RbAg₂ZnF₈ [P-1]
functional: r²SCAN
silver site moment: 0.28 μ_B

NpRhIr₂B₂ [Cmmm]
functional: r²SCAN
neptunium site moment: 3.63 μ_B
rhodium site moment: 0.03 μ_B
iridium site moment: -0.04 μ_B

Mn₂CoSi [I4/mmm]
functional: r²SCAN
cobalt site moment: 1.37 μ_B

CaYIrO₆ [P-31c]
functional: r²SCAN
iridium site moment: 0.78 μ_B
oxygen site moment: 0.12 μ_B

K₃CeBi₂Te₆ [C2/m]
functional: r2SCAN+rVV10
cerium site moment: 1.05 μ_B

Co₃Pt [Pmmm]
functional: r²SCAN
platinum site moment: 0.37 μ_B

TlSnVCl₆ [P312]
functional: r2SCAN+U+rVV10
vanadium site moment: 1.80 μ_B

Ag₂MnCl₆ [P2₁/c]
functional: r2SCAN+U
silver site moment: -0.23 μ_B
manganese site moment: 3.85 μ_B

BaCu(SeO₃)₂ [Pmn2₁]
functional: r²SCAN
copper site moment: 0.68 μ_B

Ta₂CrPt₉ [P4/mmm]
functional: r²SCAN
tantalum site moment: 0.08 μ_B
chromium site moment: 3.59 μ_B

TaNb₂Se₂S₄ [P3m1]
functional: r2SCAN+rVV10
tantalum site moment: 0.36 μ_B

CrNi₆Sn [P4/mmm]
functional: r²SCAN
chromium site moment: 2.36 μ_B

Fe₃Al [Pm-3n]
functional: r²SCAN
iron site moment: 2.64 μ_B
aluminum site moment: -0.19 μ_B
measured: Fe3Al (phase not stated): ordered moment 1.5 μB (for Fe, 0 K, site A)

CrV₂O₆ [P4₂/mnm]
functional: r2SCAN+U
chromium site moment: 2.30 μ_B
vanadium site moment: 0.64 μ_B

K₂NpIr₃O₁₂ [R-3m]
functional: r²SCAN
neptunium site moment: -1.03 μ_B

TlPaVO₅ [C2/c]
functional: r²SCAN
protactinium site moment: 0.08 μ_B
vanadium site moment: 0.67 μ_B

LaCoPO [P4/nmm]
functional: r²SCAN
cobalt site moment: 0.63 μ_B
measured: ordered moment 0.295 μB (powder, for Co, dc magnetisation in the ferromagnetic phase)

EuHfSi₂O₇ [C2]
functional: r²SCAN
europium site moment: 6.67 μ_B

Ni₆PtSb [Fm-3m]
functional: r²SCAN
nickel site moment: 0.61 μ_B
platinum site moment: 0.27 μ_B

CuMgIn₄S₈ [R3m]
functional: r²SCAN
copper site moment: 0.34 μ_B

CsNpAu₂Sb₂ [P-3m1]
functional: r2SCAN+rVV10
neptunium site moment: 3.85 μ_B

Ba₈InGa₂ [C2/m]
functional: r²SCAN
indium site moment: -0.24 μ_B
gallium site moment: -0.12 μ_B

Co₂Ni₅Rh₅ [C2/m]
functional: r²SCAN
cobalt site moment: 2.17 μ_B

C₁₄H₂₈CuN₂O₁₂S₂ [P-1]
functional: r2SCAN+rVV10
copper site moment: 0.75 μ_B